r²SCAN predicts that AuRu2Nb (P4/mmm, #123) has a real dielectric function ε1(633 nm) of 5.8 and an imaginary dielectric function ε2(633 nm) of 52. r2SCAN+rVV10 gives GaYI (P-3m1, #164) a Fermi-level density of states g(EF) in the presence of SOC of 0.21 per eV per atom. r2SCAN+U gives BiMn3B4O12 (C2, #5) (T/K = 300) a cubic-to-harmonic force ratio in percent at classical thermal displacements of 13, a 4ph percentage of the scattering rate of heat-carrying modes of 9 and a wave-like tunneling share of κL in percent of 12. r²SCAN gives InBaGe (P63/mmc, #194) a wavelength of the reflectance dip of 670 nm and a R_min at the reflectivity dip of 39 %. r²SCAN predicts that V2Rh5Pt (Amm2) has a Fermi-level density of states g(EF) in the presence of SOC of 0.59 per eV per atom and a spin-orbit-corrected cohesive energy E_coh of 5.54 eV atom⁻¹. HSE predicts that the (110) surface of ZnBeS2 (Pna21) (ending in S over Be, from the bulk band edges) has a conduction band minimum below the vacuum level of 2.24 eV. GW (G0W0@r2SCAN) predicts that KVS2O8 (C2/m, #12) has a computed energy gap of 3.19 eV. r2SCAN+rVV10 predicts that amorphous Si59Sr24La17 oxynitride with 34% N (remark: a learned potential made the glass) has a harmonic phonon specific heat at 500 K of 0.608 J/(g K) and a harmonic phonon specific heat at 600 K of 0.639 J/(g K). r2SCAN with HSE06 band edges gives Eu on Zn's site in ZnGeAsP (Cc) (in the growth that favours it most) (remark: further charges may be stable) a formation energy at the VBM for charge state +2 of 2.66 eV, a formation energy at the VBM for charge state +1 of 2.13 eV, a formation energy at the VBM for charge state 0 of 2.48 eV, a formation energy at the VBM for charge state -1 of 4.15 eV, a formation energy at the VBM for charge state -2 of 5.76 eV and a formation energy at the VBM for charge state -3 of 8.15 eV. r2SCAN + SOC predicts that electrons in the conduction band of InSb2Se (C2/m, #12) (remark: The undoped crystal's own electrons and holes change the coefficient by 10 μV/K or more up to 10¹⁹ per cm³ at 300 K, up to 10²⁰ at 600 K and up to 10²⁰ at 900 K, and the second set's often at heavier doping and lower temperature too. Those values, of which some even have their sign reversed, hang on the overlap, and on giving electrons and holes the same relaxation time. r2SCAN can close a real gap. HSE06 gives these bands a gap of 0.17 eV) has a thermopower at room temperature for a doping level of 1e+18 cm⁻³ of 17 μV/K, a thermopower at room temperature for a doping level of 1e+19 cm⁻³ of -48 μV/K, a thermopower at room temperature for a doping level of 1e+20 cm⁻³ of -84 μV/K and a thermopower at room temperature for a doping level of 1e+21 cm⁻³ of -38 μV/K. HSE gives CuAu-ordered Ga2AsP a computed energy gap of 1.89 eV. Measurements on Ga2AsP (alloy, F-43m) find a band gap of 2.0 eV (300 K). r2SCAN+rVV10 shifted to the HSE06 gap gives AgRbH2Br4 (I222, #23) a refractive index na at 589 nm of 1.97, a refractive index n along [010] at λ = 589 nm of 1.87 and a RI at 589 nm (along c) of 1.74. r²SCAN gives a SnGe7B24(010) slab (Cm, #8) (remark: may be polar) an E_surf of 1.74 J/m². DD-RSH-CAM predicts that Si on Al's site in La3ZnAlS7 (P63) (remark: further charges may be stable) has a (+1/-1) defect level above the top of the valence band of 3.08 eV and a (+1/-1) defect level below the bottom of the conduction band of 0.61 eV. r2SCAN+U+rVV10 predicts that Fr2NiCl5 (P4/mmm) has an enthalpy of formation of -1.48 eV atom⁻¹. BEEF-vdW predicts that AlIn3Sr4 (Pmm2, #25) (under +3.6% shear between [100] and [001]) has a density of states N(E) averaged over approximately EF ± 0.2 eV of 0.570 states/eV per atom, an E_strain of 1.339 meV/atom and a shear stress component of 0.330 GPa. EAM (force field) gives a L12 Pt3Zr(111) slab (Pm-3m, #221) (t_film = 9.2 Å) an E_surf of 1.74 J/m². r²SCAN predicts that ZnAuY2 (P4/mmm, #123) has an electric field gradient (EFG) Vzz at yttrium nuclei of 2.52 ×10²¹ V/m², an EFG asymmetry parameter η at the Y site of 0.96, an electric field gradient (EFG) Vzz at zinc nuclei of -2.09 ×10²¹ V/m², an EFG asymmetry parameter η at the Zn site of 0.00, a magnitude of the Zn quadrupole coupling constant of 6.17 MHz and a highest Zn NQR frequency of 1.85 MHz. r2SCAN+rVV10 gives RbCeCdTe3 (Cmcm) a centre of gravity of the occupied Cd 4d states with respect to the top of the valence band of -9.00 eV, a number of electrons in occupied 5s states per Te atom of 1.8, a centre of gravity of the occupied Te 5s states with respect to the top of the valence band of -10.77 eV, a number of electrons in occupied 5p states per Te atom of 4.8 and a centre of gravity of the occupied Te 5p states with respect to the top of the valence band of -2.16 eV. r²SCAN predicts that Al3Zn7 (C2/m, #12) has a ρ of 5.977 g/cm3, a mean nearest-neighbor separation of 2.720 Å, a cell parameter a of 14.37 Å, a lattice parameter b of 3.892 Å, a c of 5.453 Å and a lattice angle β of the conventional cell of 101.1 °. r²SCAN predicts that InCdY2 (Fm-3m, #225) has an elastic shear modulus of 33 GPa and a tensile modulus of 85 GPa. MS-PBEl gives Ti2AlC MAX phase (P63/mmc) (-2% uniaxial strain along [1-100]) a cell volume per atom of 13.8 Å^3/atom. Stillinger-Weber (force field) predicts that Cd4HgZnTe6 (P3m1) (+3% uniaxial strain along [0001]) has a cell volume per atom of 33.3 Å^3/atom. r²SCAN gives Zn23Y6 (Fm-3m, #225) a L* (CIELAB colour) of 81, a colour parameter a* of 0.00, a CIELAB b* of 2 and a C* of 2.